Simulation summary

ZnCoB (P4/nmm)
functional: PBEsol+DMFT
electronic specific heat coefficient: 1.674 mJ/(mol K²)

Y₂Ba₃P₄ (P2₁/m, no. 11)
functional: PET-MAD, harmonic, at constant volume, on a structure that the potential relaxed and DFT didn't
constant-volume heat capacity C_V at 298 K (MLIP, harmonic approximation): 213.3 J/(mol K)

CuAgO₂ (Pmmm, no. 47)
functional: r2SCAN
E_hull: 34 meV/atom
atomization energy per atom: 3.59 eV per atom
D(E_F): 0.44 per eV per atom
unrenormalised electronic heat capacity coefficient: 4.16 mJ/(mol K²)
mass density: 6.62 g/cm^3

Ti5NbIn4 (P4/mmm)
functional: r2SCAN
E_hull: 72 meV/atom
atomization energy per atom: 4.12 eV per atom
D(E_F): 0.59 per eV per atom
unrenormalised electronic heat capacity coefficient: 13.8 mJ/(mol K²)
mass density: 6.93 g/cm^3

AlAuNiHf (P3̄m1, no. 164)
functional: r2SCAN
E_hull: 34 meV/atom
atomization energy per atom: 5.12 eV per atom
D(E_F): 0.43 per eV per atom
unrenormalised electronic heat capacity coefficient: 4.08 mJ/(mol K²)
mass density: 11.79 g/cm^3
SOC-corrected formation energy: -0.636 eV per atom

CuInTe2 (I-42d)
functional: PBEsol
coefficient of linear expansion at 300 K averaged over the three principal axes: 7.584 ppm/°C
heat-capacity-weighted average of the mode Grüneisen parameters at 300 K: 0.855
constant-pressure heat capacity at 300 K: 97.24 J/(mol K)
absolute entropy at 298.15 K: 173.44 J/(mol K)
lab value: linear thermal expansion coefficient 9.29 10⁻⁶/K (300 K, quoted from Novikova), standard entropy 180.8 J/(mol K) (298 K, integrated from measured Cp, low-temperature calorimetry)

Cr₂GaNaO₄ (R3m, no. 160)
functional: PET-OMat, harmonic, at constant volume, on a structure that the potential relaxed and DFT didn't
constant-volume heat capacity C_V at 298 K (MLIP, harmonic approximation): 155.2 J/(mol K)

ZnPt₂Pd (P2₁/m, no. 11)
functional: r2SCAN
E_hull: 38 meV/atom
atomization energy per atom: 4.57 eV per atom
D(E_F): 0.74 per eV per atom
unrenormalised electronic heat capacity coefficient: 7.00 mJ/(mol K²)
mass density: 15.84 g/cm^3
SOC-corrected formation energy: -0.324 eV per atom

ZnRhSr₂ (R3m, no. 160)
functional: PBEsol+DMFT
electronic specific heat coefficient: 7.696 mJ/(mol K²)

Ac₂SeCl₂ (R3̄m, no. 166)
functional: r2SCAN+rVV10
E_hull: 120 meV/atom
atomization energy per atom: 4.93 eV per atom
D(E_F): 0.37 per eV per atom
unrenormalised electronic heat capacity coefficient: 4.40 mJ/(mol K²)
mass density: 6.39 g/cm^3
SOC-corrected formation energy: -2.315 eV per atom

SrSbO₂Cl (Cmcm, no. 63)
functional: r2SCAN
S_vib(50 K): 14.0 J/(mol K)
S_vib(100 K): 45.5 J/(mol K)
S_vib(200 K): 99.5 J/(mol K)
S_vib(298 K): 139.5 J/(mol K)
S_vib(600 K): 219.5 J/(mol K)
S_vib(1000 K): 281.5 J/(mol K)

SrRu2AsP (I4mm)
functional: r2SCAN
E_hull: 0.0 meV/atom
atomization energy per atom: 5.04 eV per atom
D(E_F): 0.33 per eV per atom
unrenormalised electronic heat capacity coefficient: 3.85 mJ/(mol K²)
mass density: 6.88 g/cm^3

Pd₁₂Mn₃Ge (P4/mmm, no. 123)
functional: r2SCAN
E_hull: 29 meV/atom
atomization energy per atom: 4.28 eV per atom
D(E_F): 0.77 per eV per atom
unrenormalised electronic heat capacity coefficient: 29.1 mJ/(mol K²)
mass density: 10.6 g/cm^3

Au₃Mn (I4/mmm, no. 139)
functional: r2SCAN
E_hull: 20 meV/atom
atomization energy per atom: 3.59 eV per atom
D(E_F): 0.26 per eV per atom
unrenormalised electronic heat capacity coefficient: 2.48 mJ/(mol K²)
mass density: 15.79 g/cm^3
SOC-corrected formation energy: -0.230 eV per atom

Cu₂MgCa₆ (Immm, no. 71)
functional: r2SCAN
E_hull: 28 meV/atom
atomization energy per atom: 2.49 eV per atom
D(E_F): 0.92 per eV per atom
unrenormalised electronic heat capacity coefficient: 19.44 mJ/(mol K²)
mass density: 2.32 g/cm^3

Zr4In (Imma)
functional: r2SCAN
E_hull: 112 meV/atom
atomization energy per atom: 5.16 eV per atom
D(E_F): 1.19 per eV per atom
unrenormalised electronic heat capacity coefficient: 14.05 mJ/(mol K²)
mass density: 7.09 g/cm^3

ordered Hf₀.₇₅Zr₀.₂₅Nb₂ (R3m, no. 160)
functional: r2SCAN
E_hull: 59 meV/atom
atomization energy per atom: 6.30 eV per atom
D(E_F): 1.89 per eV per atom
unrenormalised electronic heat capacity coefficient: 13.35 mJ/(mol K²)
mass density: 9.53 g/cm^3
SOC-corrected formation energy: 0.054 eV per atom

ScZr2NbC4 (P2/m)
functional: r2SCAN
E_hull: 24 meV/atom
atomization energy per atom: 7.39 eV per atom
D(E_F): 0.14 per eV per atom
unrenormalised electronic heat capacity coefficient: 2.64 mJ/(mol K²)
mass density: 6.17 g/cm^3

Al₃Fe₈Hf (P3m1, no. 156)
functional: r2SCAN
E_hull: 116 meV/atom
atomization energy per atom: 4.66 eV per atom
D(E_F): 0.49 per eV per atom
unrenormalised electronic heat capacity coefficient: 13.8 mJ/(mol K²)
mass density: 7.43 g/cm^3
SOC-corrected formation energy: -0.119 eV per atom

IrSr₂P (Amm2, no. 38)
functional: r2SCAN+rVV10
E_hull: 111 meV/atom
atomization energy per atom: 4.56 eV per atom
D(E_F): 0.28 per eV per atom
unrenormalised electronic heat capacity coefficient: 2.68 mJ/(mol K²)
mass density: 6.42 g/cm^3
SOC-corrected formation energy: -0.783 eV per atom

Ba₆AsSe₂I₃ (C2/m, no. 12)
functional: r2SCAN+rVV10
E_hull: 0.0 meV/atom
atomization energy per atom: 4.13 eV per atom
D(E_F): 0.39 per eV per atom
unrenormalised electronic heat capacity coefficient: 10.9 mJ/(mol K²)
mass density: 5.07 g/cm^3
SOC-corrected formation energy: -1.937 eV per atom

Al₂PdIr₂FeTi₂ (P4̄m2, no. 115)
functional: PBEsol+DMFT
electronic specific heat coefficient: 20.016 mJ/(mol K²)

C2H3N3S (P21/c)
functional: r2SCAN+rVV10
S_vib(50 K): 16.2 J/(mol K)
S_vib(100 K): 40.5 J/(mol K)
S_vib(200 K): 80.1 J/(mol K)
S_vib(298 K): 113.4 J/(mol K)
S_vib(600 K): 200.7 J/(mol K)
S_vib(1000 K): 287.1 J/(mol K)

Sc3ZnGa (Cmcm)
functional: r2SCAN
E_hull: 48 meV/atom
atomization energy per atom: 3.72 eV per atom
D(E_F): 0.58 per eV per atom
unrenormalised electronic heat capacity coefficient: 6.85 mJ/(mol K²)
mass density: 4.52 g/cm^3